Computed values

formula	space group	system	method	result	lab value
ilmenite sodium metaniobate	-	-	r²SCAN	bulk modulus 87 GPa	NaNbO3 (Pbcm): bulk modulus = 157.5 GPa (298 K)
AgNCO	P2₁/m	biaxial ε_∥ = +2%, (001) plane	PET-MAD-S 1.6+D3(BJ) (machine-learned potential)	volume per atom 14 A^3/atom	unstrained AgNCO (P21/m): volume = 14.89 Å³/atom (diffraction)
Pt₄AlSi₃	Pm	-	r²SCAN	bare conduction-electron plasma energy E_p 4.40 eV; smallest principal Drude plasma energy ħω_p 3.85 eV; lowest plasmon energy 19.83 eV; solar absorptivity of the opaque material 52 %; visible light transmission (VLT) through a 10 nm film 27 %; width of the hyperbolic frequency range 0.04 eV	-
Ba₂Ag₁₅Sn₂	R3̄m	-	r²SCAN	average Bader volume of Ba 26.3 Å³; average Bader volume of Ag 20.3 Å³; average Bader volume of Sn 23.8 Å³	-